Simulation summary

Compound & Space group & Case & Method & Result & measured \\
\hline
monoclinic PdNa$_{2}$P$_{2}$O$_{7}$ & C2/c & - & DFT (r2SCAN) & occupation n_4d per Pd atom 8.6; centre of gravity of the occupied Pd 4d states with respect to the top of the valence band -1.36 eV; occupation n_3p per P atom 1.1; centre of gravity of the occupied P 3p states with respect to the top of the valence band -6.29 eV; occupation n_2p per O atom 5.0; centre of gravity of the occupied O 2p states with respect to the top of the valence band -3.98 eV & - \\
pyrochlore Pb$_{2}$Sb$_{2}$O$_{7}$ & - & - & DFT (r2SCAN) & Pb 6s PDOS at E$_{F}$ (states/eV/Pb atom) 0.51; Pb 6p PDOS at E$_{F}$ (states/eV/Pb atom) 0.046; Sb 5s PDOS at E$_{F}$ (states/eV/Sb atom) 0.060; Sb 5p PDOS at E$_{F}$ (states/eV/Sb atom) 0.004; O 2p PDOS at E$_{F}$ (states/eV/O atom) 0.38 & - \\
V2FeRuSb2 & Pm & - & DFT (r2SCAN) & C$_{44}$ 61.1 GPa; C$_{55}$ 61.2 GPa; C$_{66}$ 49.6 GPa; C$_{15}$ 14.8 GPa; C$_{25}$ -9.3 GPa; C$_{35}$ 2.1 GPa & - \\
orthorhombic AuCa$_{2}$Sb & Amm2 & - & r2SCAN+rVV10 & zz component of the Sb electric-field-gradient tensor in its principal axis system -15.2 ×10²¹ V/m²; asymmetry parameter η of the Sb EFG tensor 0.39; absolute value of eQV_zz/h at the antimony nucleus 199 MHz; highest pure quadrupole resonance frequency of antimony 58.1 MHz & - \\
tetragonal AgRh$_{2}$Gd$_{3}$ & P4/mmm & 155Gd nuclear gamma resonance (NGR) spectrum & DFT (r2SCAN) & ⟨δ⟩ relative to the SmPd$_{3}$ source 0.09 mm/s & - \\
RbZnNpS3 & Cmcm & - & hybrid DFT (HSE06) & calculated band gap E$_{g}$ 2.33 eV & - \\
tetragonal Zr$_{2}$Ti$_{2}$O & P4/mmm & -0.8% biaxial strain in the (110) plane & WC & density of states N(E) averaged over approximately E$_{F}$ ± 0.2 eV 1.135 states/eV per atom & - \\
Ni$_{3}$Si(100) (Pm$\bar{3}$m)/Nb$_{3}$Sn(100) (Pm$\bar{3}$n) stack & - & - & r2SCAN+rVV10 & separation work 4.65 J/m^2; closest atomic contact across the interface 2.49 angstrom; ΔΦ (Ni$_{3}$Si relative to Nb$_{3}$Sn) 0.92 eV & - \\
trigonal SnAl$_{2}$Ni$_{3}$ & P$\bar{3}$m1 & - & MACE-MPA-0 (machine-learned potential) & atomic volume 13.3 Å^3/atom & - \\
tetragonal Al$_{4}$Au$_{3}$TiLa$_{2}$ & P$\bar{4}$m2 & - & DFT (r2SCAN) & ⟨V$_{Bader}$⟩(La) 22.7 Å^3; ⟨V$_{Bader}$⟩(Ti) 14.7 Å^3; ⟨V$_{Bader}$⟩(Au) 33.8 Å^3; ⟨V$_{Bader}$⟩(Al) 12.3 Å^3 & - \\
monoclinic MnCu$_{5}$Br$_{12}$ & C2/m & - & r2SCAN+U+rVV10 & shortest Cu–Br bond length 2.43 angstrom; shortest Mn–Br bond length 2.59 angstrom & - \\
monoclinic TiRb$_{2}$Cl$_{4}$F$_{2}$ & C2/m & - & r2SCAN+rVV10 shifted to the HSE06 gap & refractive index n (λ → ∞) 1.74; optical permittivity ε$_{opt}$ 3.03; refractive index at 589 nm 1.79; long-wavelength birefringence 0.142; birefringence Δn at 589 nm 0.182; ν$_{d}$ 19 & - \\
SeS & P212121 & - & r2SCAN+rVV10 & occupation n_4p per Se atom 3.9; centre of gravity of the occupied Se 4p states with respect to the top of the valence band -3.45 eV; occupation n_3p per S atom 4.2; centre of gravity of the occupied S 3p states with respect to the top of the valence band -3.67 eV & - \\
cubic SnInLaSc & F$\bar{4}$3m & - & DFT (r2SCAN) & crystallographic density D$_{x}$ 6.441 g/cc; mean nearest-neighbor separation 3.269 angstrom; lattice parameter a 7.550 angstrom; average Sc-site bond length (8 nearest neighbors) 3.269 angstrom & - \\
trigonal PuScSrO$_{6}$ & P$\bar{3}$1c & - & r2SCAN+U & absolute value of eQV_zz/h at the scandium nucleus 10.1 MHz; highest pure quadrupole resonance frequency of scandium 2.17 MHz; zz component of the O electric-field-gradient tensor in its principal axis system 4.86 ×10²¹ V/m²; asymmetry parameter η of the O EFG tensor 0.09; absolute value of eQV_zz/h at the oxygen nucleus 3.01 MHz; highest pure quadrupole resonance frequency of oxygen 0.901 MHz & - \\
laurite (RuS$_{2}$) & - & - & rev-vdW-DF2 & atomic volume 14.9 Å^3/atom & volume 14.72 Å³/atom (diffraction) \\